Simulation summary

According to r²SCAN, ScTaO4 (space group P21/c, monoclinic) (at 600 K) has a lattice thermal conductivity (a) of 3.6 W/(m K), a lattice thermal conductivity (b) of 4.1 W/(m K) and a lattice thermal conductivity (c) of 5.4 W/(m K). According to r²SCAN, CsLi2BS3 (space group Pnma, orthorhombic) (at 300 K) has a lattice thermal conductivity of 0.60 W/(m K), an isotopically pure lattice thermal conductivity of 0.61 W/(m K), a lattice thermal conductivity in 100 nm grains of 0.56 W/(m K), a lattice thermal diffusivity of 0.41 mm²/s, an isochoric heat capacity of 1.47 MJ/(m³ K) and a heat capacity weighted anharmonic linewidth percent of frequency of 5.7. According to r²SCAN, NaCe3GeS7 (space group P63, hexagonal) (at 600 K) has a lattice thermal conductivity of 1.1 W/(m K), an isotopically pure lattice thermal conductivity of 1.1 W/(m K), a lattice thermal conductivity in 100 nm grains of 0.90 W/(m K), a lattice thermal diffusivity of 0.60 mm²/s, an isochoric heat capacity of 1.78 MJ/(m³ K) and a heat capacity weighted anharmonic linewidth percent of frequency of 4.2. At the r2SCAN+rVV10 level, TlDySe2 (space group R-3m, rhombohedral) (at 600 K) shows a lattice thermal conductivity (a) of 0.80 W/(m K), a lattice thermal conductivity (b) of 0.80 W/(m K) and a lattice thermal conductivity (c) of 0.61 W/(m K). At the r2SCAN+rVV10 level, BaGdAgS3 (space group Cmcm, orthorhombic) (at 600 K) shows a lattice thermal conductivity of 1.0 W/(m K), an isotopically pure lattice thermal conductivity of 1.0 W/(m K), a lattice thermal conductivity in 100 nm grains of 0.88 W/(m K), a lattice thermal diffusivity of 0.62 mm²/s, an isochoric heat capacity of 1.68 MJ/(m³ K) and a heat capacity weighted anharmonic linewidth percent of frequency of 5.2. According to r2SCAN+U, Ni3PdO6 (space group R3, rhombohedral) (at 300 K) has a lattice thermal conductivity (a) of 21 W/(m K), a lattice thermal conductivity (b) of 21 W/(m K) and a lattice thermal conductivity (c) of 18 W/(m K). According to r2SCAN+rVV10, ThOTe (space group P4/nmm, tetragonal) (at 600 K) has a lattice thermal conductivity of 2.6 W/(m K), an isotopically pure lattice thermal conductivity of 2.6 W/(m K), a lattice thermal conductivity in 100 nm grains of 2.2 W/(m K), a lattice thermal diffusivity of 1.4 mm²/s, an isochoric heat capacity of 1.86 MJ/(m³ K) and a heat capacity weighted anharmonic linewidth percent of frequency of 3.9. At the r²SCAN level, NaNiIO6 (space group P312, trigonal) (at 300 K) shows a lattice thermal conductivity (a) of 19 W/(m K), a lattice thermal conductivity (b) of 19 W/(m K) and a lattice thermal conductivity (c) of 1.6 W/(m K). According to r²SCAN, KFe2Se3 (space group Cmcm) (at 300 K) has a lattice thermal conductivity (a) of 0.26 W/(m K), a lattice thermal conductivity (b) of 0.17 W/(m K) and a lattice thermal conductivity (c) of 1.3 W/(m K). At the r²SCAN level, AlTaO4 (space group P21/c) (at 300 K) shows a lattice thermal conductivity of 9.3 W/(m K), an isotopically pure lattice thermal conductivity of 9.3 W/(m K), a lattice thermal conductivity in 100 nm grains of 7.0 W/(m K), a lattice thermal diffusivity of 3.3 mm²/s, an isochoric heat capacity of 2.85 MJ/(m³ K) and a heat capacity weighted anharmonic linewidth percent of frequency of 2.6. In experiments on AlTaO4 (C2/m), the thermal conductivity is 3.9 W/(m K) (polycrystal, 94.5% dense, 298 K, laser flash with DSC heat capacity). According to r²SCAN, Ba2RhNbO6 (space group P63/mmc, hexagonal) (at 300 K) has a lattice thermal conductivity of 4.6 W/(m K), an isotopically pure lattice thermal conductivity of 4.7 W/(m K), a lattice thermal conductivity in 100 nm grains of 3.2 W/(m K), a lattice thermal diffusivity of 1.9 mm²/s, an isochoric heat capacity of 2.42 MJ/(m³ K) and a heat capacity weighted anharmonic linewidth percent of frequency of 1.5. At the r2SCAN+U level, SrFe3(P2O7)2 (space group P21/c, monoclinic) (at 600 K) shows a lattice thermal conductivity of 1.8 W/(m K), an isotopically pure lattice thermal conductivity of 1.8 W/(m K), a lattice thermal conductivity in 100 nm grains of 1.6 W/(m K), a lattice thermal diffusivity of 0.59 mm²/s, an isochoric heat capacity of 3.03 MJ/(m³ K) and a heat capacity weighted anharmonic linewidth percent of frequency of 4.0.